formula  space group  case  experimental value  method  remark  result
NaCu2PaCl8  P-1, triclinic  -  -  r2SCAN+rVV10  -  cell volume per atom 25 Å³ per atom
C4H20MnN4O18V6  P-1, triclinic  -  volume = 9.98 Å³/atom (293 K, diffraction)  r2SCAN+U+rVV10  -  cell volume per atom 10 Å³ per atom
BaIn2Te4  I422, tetragonal  -  -  r2SCAN+rVV10  without LO-TO splitting  highest Γ-point phonon frequency 194 1/cm
Laves phase Mg2Cu3Si  -  -  -  DFT (r2SCAN)  -  wavelength of the dip in R(λ) 670 nm; minimum reflectance of the dip 56 %
NbW2S3Se3  P3m1, trigonal  neutral S vacancy (V_S) (site 3 of 3), supercell of 36 atoms  -  r2SCAN+rVV10  -  mean radial shift ⟨Δr⟩ of the defect's first neighbours (negative if inward) -0.046 Å; maximum atomic displacement in the host lattice 0.062 Å
NbPd2Cu  I4/mmm, tetragonal  -  -  DFT (r2SCAN)  -  formation energy from the elements -0.3 eV atom⁻¹
Nb2PS10  P21212, orthorhombic  -  -  r2SCAN+rVV10  -  electric field gradient (EFG) V_zz at phosphorus nuclei -2.50 ×10²¹ V/m²; asymmetry parameter η of the P EFG tensor 0.92
epsilon-Fe  -  -  -  WC  -  lowest optical-branch frequency at the BZ center (negative for an imaginary mode) 242.3 1/cm
LaNi2SnGe  P4/nmm  -  -  DFT (r2SCAN)  -  density of states at the Fermi level with spin-orbit coupling 0.62 per eV per atom
Al2CS  I-42d, tetragonal  -  -  DD-r2SCANH  -  DD-r2SCANH minimum direct gap minus fundamental gap 0.00 eV
MnAu3In  P21/m  -  -  DFT (r2SCAN)  -  formation energy from the elements -0.2 eV atom⁻¹
Nb4VGe3  I4/mcm, tetragonal  -  -  DFT (r2SCAN)  -  shear modulus of elasticity 107 GPa; modulus of elasticity 270 GPa; Poisson's ratio 0.26; theoretical density 8.29 g/cm^3; bulk modulus B 184 GPa; universal elastic anisotropy index 0.15
ZrGeTe4  Cmc21  interstitial H, in the growth that favours it most  -  r2SCAN+rVV10 with HSE06 band edges  -  formation energy for E_F in the middle of the band gap 1.48 eV
Ag3CdF6  P21/c  -  -  DFT (r2SCAN)  -  formation energy from the elements -1.6 eV atom⁻¹
W-N glass (36 at.% N, balance W)  -  -  -  DFT (r2SCAN)  a learned potential made the glass; not converged  Seebeck coefficient α (T = 300 K) 1.5 μV K⁻¹
Rb4ClBr3  Pm-3m  -  -  hybrid DFT (HSE06)  without LO-TO splitting  highest Γ-point phonon frequency 92 1/cm
aluminum silicon oxide glass (Al0.91Si0.09O1.545)  -  -  -  r2SCAN+rVV10  a learned potential made the glass; this method failed its lab check; its conductivities tend to be low  Allen-Feldman thermal conductivity at 100 K 0.561 W/(m K); Allen-Feldman thermal conductivity at 150 K 0.906 W/(m K); Allen-Feldman thermal conductivity at 200 K 1.17 W/(m K); Allen-Feldman thermal conductivity at 250 K 1.38 W/(m K); Allen-Feldman thermal conductivity at 400 K 1.71 W/(m K); Allen-Feldman thermal conductivity at 500 K 1.82 W/(m K)
Li(O2)4  P2/m, monoclinic  -  -  r2SCAN+rVV10  -  Drude plasma frequency 0.76 eV; root-mean-square Fermi velocity 1.36 ×10⁵ m/s; resistivity–mean free path product (ρλ) 138 ×10⁻¹⁶ Ω m²; lowest Drude plasma frequency 0.12 eV; max. plasma freq. 1.10 eV; resistivity–mean free path product along the best axis 78.5 ×10⁻¹⁶ Ω m²
Ca4N4Se  Pnma  -  -  DFT (r2SCAN)  -  Fermi-level density of states 0.37 per eV per atom
CaAlSn  P63/mmc, hexagonal  -  -  DFT (r2SCAN)  -  real dielectric function ε_1(633 nm) 18; absorptive part ε_2 of the complex permittivity for 633 nm light 31
BaPuBr6  R-3, rhombohedral  -  -  hybrid DFT (HSE06)  -  calculated smallest direct gap 2.11 eV
Y2Si9B36C (20-1) surface  Cm, monoclinic  half a layer of Y termination above Si3B3C  -  DFT (r2SCAN)  -  work function 4.0 eV
SrZnOSe  P212121, orthorhombic  -  -  DFT (r2SCAN)  -  formation energy from the elements -2.0 eV atom⁻¹
BaSnF6(01-12)/ZnO2H2(001) interface  -  -  -  r2SCAN+rVV10 with HSE06 band edges  -  valence-band offset (film minus the substrate) -2.80 eV; conduction-band offset (film minus the substrate) 0.03 eV
Li5NbO5  C2/c, monoclinic  -  -  DFT (r2SCAN)  -  centre of the most intense infrared absorption band 661 1/cm; IR intensity of the most intense mode 933 km/mol; ΣI_IR 7297 km/mol; highest polar LO phonon frequency 845 1/cm
Ba3ZnO4  R-3c  -  -  r2SCAN shifted to the HSE06 gap  -  photon energy at which the direct absorption coefficient reaches 1 μm⁻¹ 3.78 eV; calculated offset of the absorption onset above the band gap 0.30 eV; photon energy at which the direct absorption coefficient reaches 10 μm⁻¹ 5.02 eV; direct contribution to the absorption coefficient at 589 nm 0.00 per μm; η_max of an ideal 0.5 μm thick solar cell (direct transitions only) 0.6 %
Ba5(PO4)3F  P63/m, hexagonal  -  -  r2SCAN with spin–orbit coupling  -  magnitude of the valence-band spin splitting 0.00 meV; VB spin-splitting coefficient α 0.00 eV Å; spin-splitting energy ΔE (CB) 0.00 meV; k-linear conduction-band spin-splitting coefficient 0.00 eV Å
Ag3Au3Ga2  Cmcm, orthorhombic  -  -  DFT (r2SCAN)  -  ρλ along the worst axis 19.3 ×10⁻¹⁶ Ω m²
NaLuSe2  R-3m, rhombohedral  cell parameters taken from NaGdSe2  -  DFT (PBEsol)  -  mean nearest-neighbour (NN) spacing 2.889 Å; average Lu-site bond length (6 nearest neighbors) 2.833 Å
Ca2HoSbO6  R3, rhombohedral  -  -  DFT (r2SCAN)  -  5d-projected electron count per Ho site in the occupied bands 1.3; occupied Ho 5d band center relative to the valence band maximum -2.19 eV; 5s-projected electron count per Sb site in the occupied bands 0.7; occupied Sb 5s band center relative to the valence band maximum -7.00 eV; 5p-projected electron count per Sb site in the occupied bands 1.1; occupied Sb 5p band center relative to the valence band maximum -3.83 eV
CdAlAsSe  R3m  at 300 K  -  r2SCAN+rVV10  -  median mean free path of heat-carrying phonons 53 nm; median v_g (heat carriers) 2.3 km/s; median phonon lifetime (heat-carrying modes) 26 ps
CaCu(AsO4)(OH)  P212121  at 300 K  -  DFT (r2SCAN)  -  κ_L along a 3.6 W/(m K); κ_L along b 3.0 W/(m K); κ_ph ∥ c 2.1 W/(m K)